First-principles data

When Bi₂Ge₃Te₆ (#166) is calculated with r2SCAN with spin–orbit coupling (remark: The undoped crystal's own electrons and holes change the coefficient by 10 μV/K or more up to 10¹⁸ per cm³ at 300 K, up to 10²⁰ at 600 K and up to 10²⁰ at 900 K, and the second set's often at heavier doping and lower temperature too. Those values hang on the gap, and on giving electrons and holes the same relaxation time. r2SCAN usually makes a gap too narrow. HSE06 gives these bands a gap of 0.19 eV), the intrinsic a-axis conductivity per unit relaxation time (σa/τ) at T = 300 K is 0.38 ×10¹⁸ per Ω m s, the intrinsic a-axis conductivity per unit relaxation time (σa/τ) at T = 600 K is 2.7 ×10¹⁸ per Ω m s and the intrinsic a-axis conductivity per unit relaxation time (σa/τ) at T = 900 K is 6.1 ×10¹⁸ per Ω m s.
When SnP₂O₆F₂ (#147) is calculated with r2SCAN+rVV10, the depth of the monolayer conduction band minimum below the vacuum level is 3.35 eV, the monolayer thickness t (top to bottom atomic plane) is 6.27 angstrom, the layer strain upon isolation from the bulk is -0.4 %, the bulk layer spacing d is 6.66 angstrom and the minimum interatomic separation between neighbouring layers is 2.92 angstrom.
We ran DD-RSH-CAM on aluminum at the germanium position (AlGe) in GeSeS (#14) (remark: further charges may be stable) and found that its trap level Et − Ev (−/0) is 0.81 eV and its trap depth Ec − Et (−/0) is 2.38 eV.
We ran HSE on Ag4TeSe5 (I4/m) and found that its calculated VBM–CBM gap is 0.0 eV.
When MnTa2NbS8 (Pmm2) is calculated with r2SCAN+rVV10, the DOS at EF with SOC is 0.45 per eV per atom and the cohesion energy calculated with SO coupling is 5.25 eV per atom.
When WCr₄Ga (#216) is calculated with r²SCAN, the Fermi-level DOS projected onto W 5d orbitals (per eV per W atom) is 0.28, the Fermi-level DOS projected onto Cr 3d orbitals (per eV per Cr atom) is 0.66, the Fermi-level DOS projected onto Ga 4s orbitals (per eV per Ga atom) is 0.020 and the Fermi-level DOS projected onto Ga 4p orbitals (per eV per Ga atom) is 0.085.
We ran r2SCAN with independent particles and HSE06's gap, at long wavelengths on InGa₂AlO₆ (#15) and found that its independent-particle birefringence Δn in the long-wavelength limit is 0.045 and its n(0) (IPA) is 1.84.
When MoNi₂Pd (#47) is calculated with r²SCAN, the Fermi-level DOS projected onto Mo 4d orbitals (per eV per Mo atom) is 1.29, the Fermi-level DOS projected onto Ni 3d orbitals (per eV per Ni atom) is 0.72 and the Fermi-level DOS projected onto Pd 4d orbitals (per eV per Pd atom) is 0.34.
When K₂Ag₂TiTe₄ (#21) is calculated with r2SCAN+rVV10, the electron effective mass along a is 0.74 m_0, the me* along b is 1.1 m_0 and the electron m* (∥ c) is 1.1 m_0.
We ran r²SCAN on MgAg2Cu (I4/mmm) and found that its lowest zone-center optical phonon frequency (negative if imaginary) is 89.53 cm-1.
We ran r2SCANh on PbCuAsS₃ (#31) and found that its a is 7.605 angstrom, its b-axis lattice constant is 8.147 angstrom and its c is 8.957 angstrom. As measured, PbCuAsS3 (Pmn21) has a = 7.634 Å (X-ray back-reflection, on the paper's own axes).
We ran r2SCAN+rVV10 on CsSrLaBr₆ (#163) and found that its me* (DOS) is 40 m_0, its 300 K effective density of conduction-band states NC is 6.5e+21 per cm³, its energy difference between the first and second conduction bands is 0.00 eV, its effective mass of a hole (m*h) is 6.0 m_0, its m*_DOS,h is 13 m_0 and its effective density of states at the valence band edge at 300 K is 1.1e+21 per cm³.